{"compound": "Ca6Cu2Sn7", "space_group": "C2/m", "method": "r²SCAN", "mass per unit volume [g cm⁻³]": 4.98, "energy relative to the most stable decomposition products [meV atom⁻¹]": -5, "atomisation energy per atom [eV atom⁻¹]": 3.49, "DOS(E_F) [per eV per atom]": 0.27}
{"compound": "antifluorite sodium monosulfide", "system": "(001) in-plane biaxial strain of -2%", "method": "PBEsol", "atomic volume [Å3/atom]": 22.2, "lab value": "unstrained Na2S (Fm-3m): volume = 23.39 Å³/atom (diffraction)"}